Task: estimate the r²SCAN+rVV10 result for the VK2Cl3F (010) surface in No. 71 (9.8 Å thick) (remark: not the ground state).
Answer: maximum local spin moment 2.402 Bohr magnetons

Task: estimate the GAM result for Y3Ni2MnAl3 in P-62m (spins parallel).
Answer: maximum local spin moment 3.373 Bohr magnetons

Q: What does PBEsol give for CoAgCuBr4 in No. 82 (uniaxially strained by +3% along [110], zero transverse strain)?
A: The maximum local spin moment is 2.288 Bohr magnetons, the strain-induced change in total energy is 2.045 meV per atom and the longitudinal stress in uniaxial tension (+) or compression (−) is 0.826 GPa.

Task: estimate the rVV10 result for C10H2CuF12O4 in No. 2 (at 1 GPa).
Answer: maximum local spin moment 0.592 Bohr magnetons

Q: What does r2SCAN give for CuPdPtCo in No. 216?
A: The maximum local spin moment is 2.310 Bohr magnetons.

Q: What does r²SCAN+D3(BJ) give for C12H10CuN12 in No. 2 ((001) biaxial strain, ε = -1.5%)?
A: The maximum local spin moment is 0.678 Bohr magnetons, the strain-induced change in total energy is 0.389 meV per atom and the direction-averaged in-plane stress σ_ip (positive for tension) is -0.406 GPa.

Q: What does LDA+U give for wolframite-type nickel(II) molybdate?
A: The maximum local spin moment is 1.666 Bohr magnetons.
When NiMoO4 (C2/m) is measured, the ordered moment is 1.45 μB (for Ni, 1.5 K, neutron powder diffraction).

Task: estimate the PBEsol+SOC result for MnYCsCl6 in No. 162.
Answer: maximum local spin moment 4.438 Bohr magnetons and magnitude of the largest atomic orbital magnetic moment 0.002 Bohr magnetons

Q: What does HSE06 give for CoTaSe5 in No. 63 (using the TaCoTe5 cell parameters)?
A: The maximum local spin moment is 2.131 Bohr magnetons.

Q: What does PBEsol give for CaRuO4 in I41/a (+0.5% biaxial strain in the (001) plane)?
A: The maximum local spin moment is 0.794 Bohr magnetons, the strain-induced change in total energy is 0.329 meV per atom and the direction-averaged in-plane stress σ_ip (positive for tension) is 0.824 GPa.

Task: estimate the r2SCAN result for the HCoOCl (11-20) surface in No. 186 (4.9 Å thick).
Answer: maximum local spin moment 2.532 Bohr magnetons

Task: estimate the r2SCAN result for Rb2BaIrO4 in I-4m2 (on the lattice of K2BaIrO4).
Answer: maximum local spin moment 1.658 Bohr magnetons